| compound | symmetry | case | functional | remark | result | measured |
|---|---|---|---|---|---|---|
| CuGaSe2 | P-4m2 | - | r2SCAN | - | ΔH_f -0.56 eV/atom | CuGaSe2 (I-42d): formation enthalpy -316.6 kJ/mol |
| Ga3AlO6 | Cm | - | LDA | - | reciprocal of the direction-averaged inverse hole effective mass 3.182 m₀ | - |
| MnI2·2H2O | No. 71 | - | r2SCAN+rVV10 | - | net spin moment 0.00 μB per atom | - |
| LuAgCd2Se4 | P3m1 | temperature: 300, bands: hse06, carriers: electrons, doping: 19 | strained cells' stresses (r2SCAN+rVV10) | - | longitudinal elastic constant supplied to AMSET 77 GPa | - |
| rock-salt yttrium monosulfide | No. 225 | at 1 GPa | PBE | - | calculated VBM–CBM gap 0.00 eV | YS (Fm-3m) at ambient pressure: band gap 0 eV (a metal, no gap) |
| cesium hexafluorogermanate (Cs2GeF6) | No. 136 | - | r2SCAN+rVV10 | - | net spin moment 0.00 μB per atom | - |
| iridium (Ir) | - | [001]–[110] shear strain: +3.6% | GFN1-xTB (tight binding) | - | E(ε) − E(0) 8.660 meV atom⁻¹; shear stress τ 4.638 GPa | - |
| BAsS4 | No. 82 | - | PBEsol | - | net spin moment 0.00 μB per atom | - |
| AgAl | P-3m1 | - | SCAN | - | volume per atom 16.4 Å³ per atom | AgAl (R-3m): volume 17.18 Å³/atom (diffraction) |
| half-Heusler LuNiSb | - | - | r2SCAN+rVV10 | - | ρ 9.91 g/cm^3; energy relative to competing phases -156 meV atom⁻¹; cohesive energy E_c 5.07 eV/atom | - |
| TlScS2 | No. 194 | - | r2SCAN+rVV10 | - | ρ 5.71 g/cm^3; energy relative to competing phases -41 meV atom⁻¹; cohesive energy E_c 4.79 eV/atom | - |
| AgFe3O6 | P63/mcm | - | r2SCAN+U | - | ρ 4.67 g/cm^3; energy relative to competing phases 202 meV atom⁻¹ | - |
| InPS4 | No. 82 | temperature: 300 | Boltzmann equation in PET-MAD (on a structure that the potential relaxed and DFT didn't) | - | average phonon thermal conductivity at 300 K from Boltzmann transport with an ML potential 3.40 W m⁻¹ K⁻¹; highest principal lattice thermal conductivity at 300 K from the Peierls–Boltzmann equation with a machine-learned force field 3.70 W m⁻¹ K⁻¹; κ_L along the lowest-κ direction at 300 K (MLIP, BTE) 3.20 W m⁻¹ K⁻¹; highest-to-lowest directional ratio of lattice thermal conductivity κ_l at 300 K obtained by solving the BTE with a machine learning potential (MLP) 1.15; directionally averaged lattice thermal conductivity κ_L of the isotopically pure crystal at 300 K from the phonon BTE with an ML potential 3.40 W m⁻¹ K⁻¹; MLIP-BTE average phonon linewidth normalized by frequency at 300 K 1.4 % | - |
| wurtzite beryllium oxide | - | at 10 GPa | HSE03 | - | calculated min. direct gap 9.729 eV | BeO (wurtzite, P63mc) at ambient pressure: band gap 10.6 eV |
| irarsite (IrAsS) | P213 | temperature: 300 | Boltzmann equation in r2SCAN | - | r²SCAN-calculated mean κ_ph at 300 K 35.6 W m⁻¹ K⁻¹ | - |
| CdHgS2 | No. 115 | - | LDA | - | reciprocal of the direction-averaged inverse hole effective mass 0.118 m₀ | - |
| Ra2LuBiO6 | No. 225 | - | HSE06 | - | volume per atom 15.9 Å³ per atom | - |
| L21 ScCu2In | - | - | LDA (VWN) | - | electronic density of states near the Fermi level (within about 0.2 eV) 0.368 states/eV per atom; ⟨v_F⟩ 5.966 10⁵ m/s | - |
| CaSnSe2 | No. 166 | - | DD-r2SCANH with spin-orbit coupling | - | calculated VBM–CBM gap 1.64 eV | - |
| palladium (Pd) | - | at 8 GPa | r2SCAN | - | dimensionless electron–phonon coupling λ_el-ph 0.362; electron mean free path (EMFP) at 300 K 8.728 nm | - |
| Zr2SbP | No. 194 | - | r2SCAN | - | electrical resistivity of a square nanowire 8 nm wide at 300 K (r2SCAN) 65.7 μΩ·cm | - |
| Ba2PdBi4 | No. 38 | - | r2SCAN with spin-orbit coupling | - | average spin splitting at the Fermi level (r2SCAN) 151 meV | - |
| Na2FeAuF6 | No. 139 | - | r2SCAN+U | - | max. atomic moment 4.01 Bohr magnetons; volume magnetization μ_0M 0.00 T; E(lowest non-FM order) − E(FM) -22 meV per magnetic atom | - |
| SrAuSn | No. 194 | - | r2SCAN | - | ρ 7.83 g/cm^3; energy relative to competing phases 57 meV atom⁻¹; cohesive energy E_c 3.58 eV/atom; Fermi-level density of states 0.37 per eV per atom | - |
| Ti2AsSe | No. 187 | - | PBEsol | - | volume per atom 16.7 Å³ per atom | - |
| CaZnSb2 | No. 139 | - | r2SCAN+rVV10 | - | ρ 5.72 g/cm^3; energy relative to competing phases 22 meV atom⁻¹; cohesive energy E_c 2.98 eV/atom; Fermi-level density of states 0.13 per eV per atom | - |
| Sc4MgRh6Ge6 | Im-3m | - | PET-OMAD, Reuss's bound at 300 K, on a structure that the potential relaxed and DFT didn't | - | bulk modulus in the Reuss approximation at 300 K computed with a machine-learned force field 116.5 GPa | - |
| hexagonal CsNiF3 | P63/mmc | - | r2SCAN+U | - | ΔH_f -2.62 eV/atom | - |
| TaSbS2 | P-6m2 | - | PBE | doubtful | ⟨v_F⟩ 7.203 10⁵ m/s | - |
| antiperovskite Ho3AlC | - | at: R | PBEsol, harmonic | - | lowest zone-centre optic phonon wavenumber calculated with PBEsol (negative when imaginary) 69 cm⁻¹; PBEsol maximum zone-center phonon frequency without the nonanalytic term 276 cm⁻¹; minimum phonon wavenumber over wave vectors that double the unit cell (DFT-PBEsol, negative when imaginary) 24 cm⁻¹; most negative phonon frequency (PBEsol, 0 if no imaginary modes) 0 cm⁻¹; ω_max (PBEsol phonons) 524 cm⁻¹; centroid of the PBEsol phonon density of states 184 cm⁻¹ | - |
| La3GdO6 | No. 164 | - | r2SCAN | - | volume per atom 15.9 Å³ per atom | - |
| IrRhAg2 | No. 156 | - | PBEsol | - | ρ 14.04 g/cm^3; average nearest-neighbour interatomic distance 2.683 Å; lattice parameter along the a axis 2.746 Å; cell length c 9.249 Å; mean distance between the Ag site and its first-shell neighbors 2.799 Å | - |